DFT results

According to hybrid DFT (HSE06), ordered Mg0.5Hg0.5SiAs2 (001) (#82) (terminated by a half-occupied layer of HgSi, with 2 As beneath, from the bulk band edges) has a surface electron affinity of 3.9 eV.
At the DFT (r2SCAN) level, Ca2Pd3Si5 (#72) shows a worst-axis ρ0λ of 28.4 ×10⁻¹⁶ Ω m².
According to DFT (r2SCAN), Ge in place of Ga at the interface of InAs on GaSb(001) (1.33×10¹⁴ per cm²) has a site energy when replacing gallium in the interior of GaSb, with the main interface site taken as zero of 0.02 eV, a ΔE vs. main interface site (Ga site, GaSb atomic layer 8) of 0.02 eV, a relative energy E_rel at the gallium site in the 4th atomic plane of GaSb (main interface site as reference) of 0.02 eV and a dopant energy on the Ga lattice site in the second GaSb atomic layer from the interface, relative to the primary interface site of 0.00 eV.
At the DFT (r2SCAN) level, Ba3Pt4In4 (Immm) shows a DOS(EF) (with SOC) of 0.36 per eV per atom.
At the r2SCAN+rVV10 level, Ba5TeS4 (C2/m) (at 600 K) shows a κL,a of 1.4 W m-1 K-1, a phonon thermal conductivity along b of 1.7 W m-1 K-1 and a c-axis lattice thermal conductivity of 1.5 W m-1 K-1.
According to hybrid DFT (HSE06), N on O's site next to Zn on Sn's site in rutile SnO2 (P42/mnm) (remark: N_O–Zn_Sn(+5) may not be converged; shallow levels aren't counted) has a most positive stable charge state of 5 e.
At the DFT (r2SCAN) level, La2AlSi2 (P4/mbm) shows a plasma energy ħω_p of 3.20 eV, a vF,rms of 4.60 ×10⁵ m/s, a product of resistivity and mean free path of 23.4 ×10⁻¹⁶ Ω m², an ωp,min of 3.06 eV, a largest intraband plasma frequency of 3.47 eV and a ρ0λ along the best axis of 19.2 ×10⁻¹⁶ Ω m².
According to r2SCAN with HSE06 band edges, O vacancy in alpha-PbO2-type GeO2 (Pbcn) (in the growth that favours it most) (remark: further charges may be stable) has a formation energy (charge +2, Fermi level at VBM) of -3.35 eV, a formation energy (charge +1, Fermi level at VBM) of -0.53 eV and a formation energy (charge 0, Fermi level at VBM) of 2.23 eV.
At the r2SCAN shifted to the HSE06 gap + spin-orbit coupling level, Sr2Ca2Bi2O (#139) shows a n⊥c (λ = 589 nm) of 3.27 and a real part of the refractive index for E ∥ c at 589 nm of 3.53.
At the rVV10 level, BiGaSb2S6 (#160) shows a lowest ω_opt(Γ) (< 0 if imaginary) of -41.15 cm^-1.
According to r2SCAN+rVV10, CuGaZrTe3 (#11) has a Cu 3d orbital occupancy per atom of 9.8, a VBM-referenced center of mass of the occupied Cu 3d partial DOS of -3.02 eV, a Ga 4s orbital occupancy per atom of 1.8, a VBM-referenced center of mass of the occupied Ga 4s partial DOS of -4.76 eV, a Ga 4p orbital occupancy per atom of 1.3 and a Zr 4d orbital occupancy per atom of 2.9.
At the DFT (r2SCAN) level, AcInF6 (#225) shows an energy above the convex hull of 110 meV atom⁻¹, a cohesive energy per atom of 4.98 eV atom⁻¹, a volumetric mass density of 4.17 g/cm^3 and a ΔHf (incl. SOC) of -3.578 eV atom⁻¹.
At the DFT (r2SCAN) level, Ca2MgRh2Sn3 (Cm) shows a theoretical band gap with SOC of 0.00 eV.
Measurements on Na2NiCrF7 (Imma) find a volume of 12.37 Å³/atom (diffraction). According to DFT (r2SCAN), weberite Na2NiCrF7 has a mean atomic volume of 12 Å3/atom.
At the r2SCAN+rVV10 level, C12H12Br4O2 (C2/c) shows an electron DOS mass mde of 11 m_e, a conduction band effective density of states Nc at room temperature of 8.6e+20 cm⁻³, an E_CB2 − E_CB1 of 0.00 eV, an effective mass of a hole (m*h) of 8.7 m_e, a density-of-states mass md* for holes of 7.3 m_e and an effective valence band density of states (300 K) of 4.9e+20 cm⁻³.
According to DFT (r2SCAN), ordered RuSb0.5As1.5 (#6) (at 300 K) has a frequency at which the normalised accumulated lattice thermal conductivity for 100 nm crystallites reaches 50% of 122 cm^-1 and a frequency at which the normalised accumulated lattice thermal conductivity for 100 nm crystallites reaches 90% of 198 cm^-1.
At the r2SCAN + spin-orbit coupling level, p-type transport in SiAs4Se8 (#216) (remark: The undoped crystal's own electrons and holes change the coefficient by 10 μV/K or more up to 10¹⁸ per cm³ at 600 K and up to 10¹⁹ at 900 K, and the second set's often at heavier doping and lower temperature too. Those values, of which some even have their sign reversed, hang on the gap, and on giving electrons and holes the same relaxation time. r2SCAN usually makes a gap too narrow. HSE06 gives these bands a gap of 0.98 eV) shows a maximum S²σ/τ at room temperature of 24 ×10¹⁰ W/(m K² s), a maximum S²σ/τ at 600 K of 51 ×10¹⁰ W/(m K² s) and a maximum S²σ/τ at 900 K of 70 ×10¹⁰ W/(m K² s).
At the DFT (r2SCAN) level, GaAsO3 (#8) (remark: elastically unstable) shows an elastic tensor component C44 of 60.9 GPa, an elastic tensor component C55 of 73.7 GPa, an elastic tensor component C66 of -7.8 GPa, an elastic tensor component C15 of 11.6 GPa, an elastic tensor component C25 of 35.5 GPa and an elastic tensor component C35 of 40.2 GPa.
According to PET-MAD-S 1.6 (machine-learned potential), Sb2SO6 (#15) (-0.75% biaxial strain in the (010) plane) has a mean atomic volume of 14 Å3/atom.
According to r2SCAN+rVV10, Sr2BiGeS5 (100) (#36) (Sr2BiGeS5-terminated, with Sr2BiGeS5 beneath) has a surface energy γ of 0.8 J/m².
According to DFT (r2SCAN), YNi2Cu (#166) has a reflectance at 450 nm of 58 %, a reflectance at 550 nm of 59 %, a reflectance at 633 nm of 61 % and a reflectance at 650 nm of 61 %.
At the r2SCAN + spin-orbit coupling level, TlSrSbI6 (#149) shows a spin splitting ΔEVB of 220 meV, a valence-band spin-splitting strength αv of 0.88 eV Å, a magnitude of the conduction-band spin splitting of 0.00 meV and a spin-splitting coefficient αCB of 0.13 eV Å.
At the hybrid DFT (HSE06) level, GaVO4 (Cmcm) (wavelength: 193) shows a refractive index n at 193 nm from the HSE06 band structure of 2.46 and a Δn at 193 nm (HSE06 bands) of 0.159.
According to DFT (r2SCAN), La3Ni13B2 (P6/mmm) has a PDOS(EF) of lanthanum 5d orbitals per eV per atom of La of 0.27, a PDOS(EF) of lanthanum 4f orbitals per eV per atom of La of 0.035, a PDOS(EF) of nickel 3d orbitals per eV per atom of Ni of 0.45 and a PDOS(EF) of boron 2p orbitals per eV per atom of B of 0.18.
According to r2SCAN with HSE06 band edges, the 3C-SiC (110)–Ti2Ga3 interface (remark: this method failed its lab check) has a barrier height ΦBn of 0.30 eV and a barrier height ΦBp of 1.92 eV.
Measurements on Ga2Te3 (F-43m) find a band gap of 1.1 eV (298 K). According to DD-r2SCANH with spin-orbit coupling, Ga2Te3 (Cc) has a theoretical Eg of 1.3 eV.
According to r2SCAN + spin-orbit coupling, TaFeCoSn (#216) has a Ta orbital moment for magnetization along the a axis of -0.003 Bohr magnetons, a Fe orbital moment for magnetization along the a axis of 0.024 Bohr magnetons and a Co orbital moment for magnetization along the a axis of 0.059 Bohr magnetons.
According to DFT (r2SCAN), AlB2-type uranium diboride has a magnetic moment at the U site of 1.02 Bohr magnetons.
According to DFT (r2SCAN), ordered Ba0.5Sr0.5Zn (#123) has a DOS(EF) of 0.66 per eV per atom.
According to DFT (r2SCAN), Sc2Mn3 (#64) has an elastic tensor component C11 of 96.4 GPa, an elastic tensor component C12 of 50.1 GPa, an elastic tensor component C13 of 36.0 GPa, an elastic tensor component C22 of 79.4 GPa, an elastic tensor component C23 of 37.5 GPa and an elastic tensor component C33 of 94.8 GPa.
According to DFT (r2SCAN), RbV4O10 (#11) has a bulk elastic modulus of 30 GPa.
At the r2SCAN+rVV10 level, the VN (100)/V (100) interface shows an ideal work of separation of 5.51 J/m², a shortest interfacial contact distance of 1.90 Å and a contact potential difference of -0.166 eV.